When Cu3Al in P-6m2 is calculated with DFT (PBEsol), the basal-plane ρλ is 11.28 10⁻¹⁶ Ω m² and the out-of-plane (c-axis) ρλ product is 9.651 10⁻¹⁶ Ω m².

When Ba2Zn2As2O in C2/m is calculated with G0W0@r2SCAN (with r2SCAN's spin-orbit coupling added), the calculated minimum direct band gap (G0W0+SOC) is 1.73 eV and the calculated difference between the direct and fundamental band gaps (G0W0+SOC) is 0.10 eV.

When AlMnMgO4 in Imma is calculated with r2SCAN+U, the maximum atomic magnetic moment μ_max is 3.36 Bohr magnetons, the spontaneous magnetization is 0.00 T and the lowest energy among non-FM spin configurations, referenced to FM is -40 meV per magnetic atom.

We ran r2SCAN+U on Fe4NiMgO8 in R3m and found that its theoretical density is 4.84 g cm⁻³ and its energy above the convex hull of competing phases is 32 meV atom⁻¹.

When CoFeF6 in P21/c is calculated with PBE+U, the formation energy per atom is -2.4 eV atom⁻¹.

When IrCaSb in F-43m is calculated with r2SCAN meta-GGA, the theoretical density is 8.46 g cm⁻³, the energy above the convex hull of competing phases is 281 meV atom⁻¹, the cohesion energy is 4.42 eV atom⁻¹ and the N(EF) is 0.88 per eV per atom.

We ran r2SCAN meta-GGA on RuSiAt in P2_1/c and found that its theoretical density is 8.52 g cm⁻³.

When HfLi2Br6 in P-31m is calculated with r2SCAN+rVV10, the theoretical density is 4.68 g cm⁻³, the energy above the convex hull of competing phases is -30 meV atom⁻¹ and the cohesion energy is 3.76 eV atom⁻¹.

We ran r2SCAN+U+rVV10 on Cr4Ge3F24 in R-3 and found that its formation energy per atom is -2.8 eV atom⁻¹.

Experiment gives PdSe2 (Pbca) a band gap of 0.5 eV (layered pentagonal, optical transmission and reflection). We ran HSE06 hybrid DFT on orthorhombic PdSe2 and found that its calculated band gap is 0.6 eV.

When Pd2Au2PbSb3 in Imm2 is calculated with r2SCAN meta-GGA, the theoretical density is 10.88 g cm⁻³, the energy above the convex hull of competing phases is 31 meV atom⁻¹, the cohesion energy is 3.42 eV atom⁻¹ and the N(EF) is 0.42 per eV per atom.

We ran r2SCAN meta-GGA on ordered Zr0.75Ti0.25O2 in Fmm2 and found that its theoretical density is 5.62 g cm⁻³ and its cohesion energy is 7.32 eV atom⁻¹.

When ZrCr2O8 in P-3m1 (no spin) is calculated with r2SCAN+rVV10, the average volume per atom is 14 Å³ per atom.

When Fe2LaP2 in I4/mmm is calculated with DFT (PBE), the density of electronic states g(E) within roughly 0.2 eV on either side of the Fermi level is 0.668 states/eV per atom.

We ran PBE+D3 on V_{Al}^{0} in zinc-blende AlP (54-atom cell, Al-rich) (remark: doubtful: it includes the strain energy of another functional's geometry) and found that its E_form is 5.1 eV.

When Li2BaO4 in I-42d is calculated with r2SCAN meta-GGA, the formation energy per atom is -1.6 eV atom⁻¹.

We ran DFT (PBEsol) on Al3NiPtRh in P4mm and found that its basal-plane ρλ is 11.65 10⁻¹⁶ Ω m², its out-of-plane (c-axis) ρλ product is 13.71 10⁻¹⁶ Ω m², its Poisson's ratio (Voigt–Reuss–Hill average) is 0.345, its polycrystalline longitudinal elastic wave velocity vl is 5.536 km s⁻¹, its transverse acoustic velocity vT in polycrystalline form is 2.690 km s⁻¹ and its θD from elastic constants is 381.9 K.

When Li5Ni3O8 in P2/m is calculated with r2SCAN meta-GGA, the theoretical density is 4.47 g cm⁻³, the energy above the convex hull of competing phases is 44 meV atom⁻¹, the cohesion energy is 4.38 eV atom⁻¹ and the N(EF) is 0.03 per eV per atom.

Measurements on AuScGe (P63mc) find a resistivity of 60 μΩ cm (polycrystal, 300 K). When AuScGe in P6_3mc is calculated with DFT (PBEsol) (remark: doubtful), the ab-plane electron-phonon resistivity at 300 K is 41.87 μΩ-cm, the phonon contribution to the c-axis resistivity at 300 K is 121.5 μΩ-cm, the electron-phonon coupling constant λ is 0.282 and the mean free path le of conduction electrons at 300 K is 48.12 nm.

When LiRbSiP2 in P4_222 is calculated with r2SCAN+rVV10, the energy above the convex hull of competing phases is -52 meV atom⁻¹.

We ran PET-OMAD-S (machine-learned potential) on alpha-GeTe in R3m (+2% biaxial strain in the (0001) plane, other dimensions held) and found that its strain energy Es is 6.993 meV atom⁻¹ and its half-trace of the in-plane stress tensor (compression negative) is 2.017 GPa.

We ran r2SCAN+rVV10 on Mg2Te in I-4m2 and found that its formation energy per atom is -0.2 eV atom⁻¹.

We ran DD-r2SCANH with spin-orbit coupling on InAlTe3 in Cc and found that its calculated band gap is 1.8 eV.

In the lab, Ta2C (P-3m1) at ambient pressure shows a volume of 13.77 Å³/atom (293 K, diffraction). When α-Ta2C in P-3m1 (at 6 GPa) is calculated with r2SCAN meta-GGA, the average volume per atom is 14 Å³ per atom.

When Y2Se3Br in Immm is calculated with rev-vdW-DF2, the theoretical density is 4.91 g cm⁻³.

When SnCaNa2Te4 in I-42m is calculated with HSE06 hybrid DFT, the calculated smallest valence-to-conduction band separation at the same k-point is 1.21 eV.

We ran r2SCAN meta-GGA on TaTl5O5 in Cmc2_1 and found that its theoretical density is 9.53 g cm⁻³, its energy above the convex hull of competing phases is -20 meV atom⁻¹ and its cohesion energy is 4.47 eV atom⁻¹.

When Ni(OH)3·H2O in C2 is calculated with r2SCAN+U+rVV10 (remark: the magnetic order is undecided), the magnetic moment per atom is 0.1 μ_B/atom.

When SnAuNp in F-43m is calculated with r2SCAN+rVV10, the theoretical density is 11.72 g cm⁻³ and the cohesion energy is 4.66 eV atom⁻¹.

When LaPtH4 in Immm is calculated with r2SCAN+rVV10, the magnetic moment per atom is 0.0 μ_B/atom.

As measured, CaSe (Fm-3m) has a band gap of 3.85 eV. We ran HSE06 hybrid DFT on rock-salt CaSe in Fm-3m and found that its calculated band gap is 3.0 eV.

We ran r2SCAN+rVV10 on Cs2LiAgPo2 in Pmma and found that its formation energy per atom is -0.8 eV atom⁻¹.